We ran HSE06 on KTaN2 in No. 33 and found that its calculated bandgap is 3.5 eV. In experiments on KTaN2 (Pbca), the band gap is 2.5 eV (powder, diffuse reflectance).

When KBa2Cu3As3 in No. 189 is calculated with PBE, the volume is 25 Å^3/atom.

When SrCdSnO4 in No. 10 is calculated with HSE06, the magnetic moment per atom is 0.0 Bohr magnetons per atom.

When CsPbCl2Br in P4/mmm (-1% uniaxial strain along [100]) is calculated with PBE, the directionally averaged hole effective mass (harmonic mean) is 0.189 m₀, the ΔE vs. the undeformed cell is 0.611 meV per atom and the uniaxial stress (tension positive) is -0.494 GPa.

When tetragonal LaOCl is calculated with r²SCAN, the calculated minimum direct band gap is 4.57 eV.

When In4Te2SeS in P3m1 (+1% uniaxial strain along [11-20]) is calculated with PET-OMat-S+D3(BJ) (machine-learned potential), the ΔE vs. the undeformed cell is 0.449 meV per atom and the uniaxial stress (tension positive) is 0.457 GPa.

When MoO3 in No. 161 is calculated with DD-r2SCANH with spin-orbit coupling, the DD-r²SCANH Eg(min. direct) − Eg(fundamental) is 0.09 eV.

When Mg2Pd in No. 62 is calculated with LDA, the volume is 17 Å^3/atom.

We ran HSE06 on SrAs2O6 in No. 162 and found that its magnetic moment per atom is 0.0 Bohr magnetons per atom.

We ran r²SCAN on Rb3AgTe2 in No. 167 and found that its volume is 47 Å^3/atom.

We ran r²SCAN on AuGa2 in No. 225 (pressure: 10 GPa) and found that its lowest zone-centre optic mode frequency (negative when imaginary) is 167.4 1/cm, its electron-phonon coupling constant λ is 0.681 and its mean free path of electrons at 300 K is 9.275 nm. As measured, AuGa2 (fluorite, Fm-3m) at ambient pressure has an electron–phonon coupling constant of 0.442 (single crystal, by McMillan's formula, from measured Tc, assuming mu* = 0.1).

We ran PBEsol on alpha-Ta2C in P-3m1 and found that its density of states within about 0.2 eV of the Fermi energy is 0.234 states/eV per atom, its direction-averaged ρλ is 24.63 10⁻¹⁶ Ω m², its resistivity–mean free path product in the basal plane is 26.14 10⁻¹⁶ Ω m² and its ρ0λ along c is 22.07 10⁻¹⁶ Ω m².